First-principles data

## AlTaO4(001) [Pbcn]/ThCl4(101) [I41/amd]
r2SCAN+rVV10 results
interface separation energy: 0.467 J m⁻²
minimum interfacial distance: 2.35 angstrom
interface dipole potential: -0.548 eV

## lanthanum copper oxyselenide (P4/nmm)
r²SCAN results
unit-cell edge length a: 4.057 angstrom
cell parameter along the c axis: 8.817 angstrom
density ρ: 6.806 g/cm3
mean nearest-neighbor separation: 2.441 angstrom
observed: a = 4.066, c = 8.812 Å

## Ga3Sn5 (Cmmm)
r²SCAN results
bulk resistivity times mean free path along the axis where the product is largest: 7.83 ×10⁻¹⁶ Ω m²

## Zr2Ni4GaAl (P-3m1)
r²SCAN results
formation energy from the elements: -0.62 eV/atom

## K3ReCl7 (Cm)
HSE06 results
calculated minimum direct band gap: 3.13 eV

## ordered PtCd0.5Zn0.5 (P4/mmm), electrons in the conduction band
r2SCAN+SOC results
remark: The undoped crystal's own electrons and holes change the coefficient by 10 μV/K or more up to 10²¹ per cm³ at 300 K, up to 10²¹ at 600 K and up to 10²¹ at 900 K, and the second set's often at heavier doping and lower temperature too. Those values hang on the overlap, and on giving electrons and holes the same relaxation time
thermopower S with 1e+18 carriers/cm³ at 300 K: 0 μV/K
thermopower S with 1e+19 carriers/cm³ at 300 K: 0 μV/K
thermopower S with 1e+20 carriers/cm³ at 300 K: 0 μV/K
thermopower S with 1e+21 carriers/cm³ at 300 K: 0 μV/K

## Sr2Pt2Ge (C2/c)
r²SCAN results
imaginary dielectric function ε2 (interband only) at 3 eV: 9.3
imaginary dielectric function ε2 (interband only) at 5 eV: 7.5

## CdSiSb2 (I-42d)
derived from AMSET without the carriers' screening of phonons (r2SCAN's bands fitted to HSE06's, with spin-orbit coupling), and from the phonons' Boltzmann equation (r2SCAN+rVV10) results
p-type zT_max at 600 K with κ_lat extrapolated from 300 K: 0.52

## ordered Cs0.5Rb0.5Br (R-3m), P = 3 GPa
PBEsol results
static εr: 4.6

## Zn2Mo3O8 (P63mc), O 1s photoelectron line
HSE06 results
VBM-referenced binding energy (BE): 528.24 eV

## Pb4(CO3)Cl6·H2O (P21/m), Va_Cl^× center, in the chlorine-rich limit, 2e position at fractional coordinates 0.76, 0.25, 0.1
r2SCAN+rVV10 results
energy of formation: 3.42 eV

## HfTaCu2Ge4 (P4mm)
r²SCAN results
distance between the nearest copper and germanium atoms: 2.46 angstrom
nearest-neighbour Ge–Ge distance: 2.62 angstrom
distance between the nearest tantalum and germanium atoms: 2.74 angstrom
distance between the nearest hafnium and germanium atoms: 2.75 angstrom